| Formula | Symmetry | Case | Functional | Remark | Result | observed |
|---|---|---|---|---|---|---|
| Mg5AgIn2 | Imm2 | - | DFT (r2SCAN) | - | colour CIELAB (L*) 93; colour CIELAB (a*) 1; colour CIELAB (b*) 0.00; colour CIELAB (C*) 1 | - |
| Sn(110)/cubic HfO₂(111) | - | - | r2SCAN+rVV10 | this method failed a lab check: work of separation | work of separation 0.42 J/m² | - |
| MgMn₅Cr(PO₄)₆ | P1 | - | r2SCAN+U | - | energy of formation -2.41 eV/atom | - |
| silver palladium rhodium oxide Ag₂Pd₂RhO₆ | C2/m | - | hybrid DFT (HSE06) | - | sizes of the largest moments within atomic spheres (Pd) 0.32 μB | - |
| CaGeSiO5 | C2/c | (100) surface, ending in O over O and CaGeSiO | DFT (r2SCAN) | - | calculated gap at face 3.52 eV | - |
| V-Cu compound V₅Cu | Cmmm | - | hybrid DFT (HSE06) | - | lowest optical phonon at the zone centre (negative if imaginary) 140.9 cm⁻¹ | - |
| lutetium bismuth tin oxide Lu₃BiSn₄O₁₄ | R3̄m | - | hybrid DFT (HSE06) | - | calculated band gap 4.41 eV | - |
| diamond-cubic carbon | - | diffusion of C-site Ga via C vacancies, q = -2, unpaired electrons: 1 | hybrid DFT (HSE06) | r2SCAN's barrier changed by -0.39 eV from the smaller supercell to the larger, so it may not be converged in the cell's size | migration barrier (in all three dimensions) 8.38 eV; top of the highest hop in which the guest moves 8.38 eV | - |
| RbInP2Se7 | C2 | - | r2SCAN+rVV10 | - | electron density of states mass 1.6 m_e; effective density of conduction states at 300 K 5e+19 per cm³; distance to the next conduction band 0.34 eV; hole mass 0.75 m_e; hole density of states mass 1.5 m_e; effective density of valence states at 300 K 4.5e+19 per cm³ | - |
| Ba₂V₂Te₂O₁₁ | P2₁/m | on the r2SCAN structure | LC-ωPBE | - | calculated band gap 9.88 eV | - |
| Cs₅Nb₂S₄Cl₉ | Immm | Zr substituting for Nb, 1 in 4 | DFT (r2SCAN) | - | net spin moment of the cell 1 μB; largest spin moment on one atom 0.590 μB | - |
| ZnTi(BO₃)₂ | P2₁/c | excess electron self-trapped as a small polaron | DFT (r2SCAN) | - | trapping energy 0.74 eV; level below conduction band 1.55 eV; distortion energy 0.81 eV; hopping barrier 0.26 eV | - |
| HfTiFeCo | F-43m | - | DFT (r2SCAN) | - | site moments (Hf) -0.26 μB; site moments (Ti) -0.63 μB; site moments (Fe) 1.42 μB; site moments (Co) 1.29 μB | - |
| calcium gallium oxide CaGa₄O₇ | C2/c | - | DFT (r2SCAN) | - | bulk modulus 114 GPa | - |
| zinc-blende cadmium selenide | F4̄3m | - | r2SCAN+rVV10 | - | isochoric specific heat at 298 K 0.251 J/(g K) | - |
| yttrium titanium gallium nitride Y₂TiGaN | P4/mmm | - | DFT (r2SCAN) | - | mean Bader basin volume (Y) 16.1 Å³; mean Bader basin volume (Ti) 15.7 Å³; mean Bader basin volume (Ga) 33.0 Å³; mean Bader basin volume (N) 14.3 Å³ | - |
| zinc-blende InP | F-43m | - | r2SCAN+rVV10 | - | shear modulus 34 GPa; Young's modulus 88 GPa | shear modulus = 34.3 GPa (isotropic average of measured elastic constants), Young's modulus = 89 GPa |
| Gd₂Si₂O₇ (gadolinium pyrosilicate) | C2/m | at 10 GPa | hybrid DFT (HSE06) | - | lowest optical phonon at the zone centre (negative if imaginary) 70.01 cm⁻¹ | - |
| strontium phosphide SrP | P6̄2m | - | r2SCAN + spin-orbit coupling | The undoped crystal's own electrons and holes change the coefficient by 10 μV/K or more up to 10¹⁹ per cm³ at 900 K, and the second set's often at heavier doping and lower temperature too. Those values hang on the gap, and on giving electrons and holes the same relaxation time. r2SCAN usually makes a gap too narrow. HSE06 gives these bands a gap of 1.12 eV | undoped Seebeck coefficient (600 K) -248 μV/K; undoped Seebeck coefficient (900 K) -189 μV/K | - |
| miguelromeroite (Mn₅(HAsO₄)₂(AsO₄)₂·4H₂O) | - | - | r2SCAN+U | - | electron density of states mass 0.28 m_e; effective density of conduction states at 300 K 3.7e+18 per cm³; distance to the next conduction band of its spin 1.38 eV; distance to the conduction bottom of the other spin 0.08 eV; hole density of states mass 13 m_e; effective density of valence states at 300 K 1.2e+21 per cm³ | - |
| Tl₃SeO₄F | I4/mcm | +2.4% uniaxial strain along [001] | DFT-PBEsol | - | mean electron mass 0.51 m_e | - |
| GeAsTe₃ | P2₁/m | at 300 K | r2SCAN+rVV10 | - | cubic forces at classical thermal displacements percent of harmonic 24; four phonon percent of heat carrying phonons scattering 11; tunnelling percent of conductivity 25 | - |
| calcium mercury titanium oxide Ca₃HgTi₄O₁₂ | P2₁/m | - | r2SCANh | - | electronic permittivity 5.53; lowest optical vibration at Γ 56 cm⁻¹; highest vibration at Γ, with the longitudinal shift 821 cm⁻¹ | - |
| yttrium bismuth phosphide Y₄Bi₃P | Cmmm | - | r2SCAN+rVV10 | - | unscreened plasma energy of free electrons 2.09 eV; least unscreened plasma energy over polarisations 1.96 eV; lowest plasmon 15.00 eV; sunlight absorbed by an opaque piece 60 %; daylight through a 10 nm film 40 %; width of hyperbolic range 0.00 eV | - |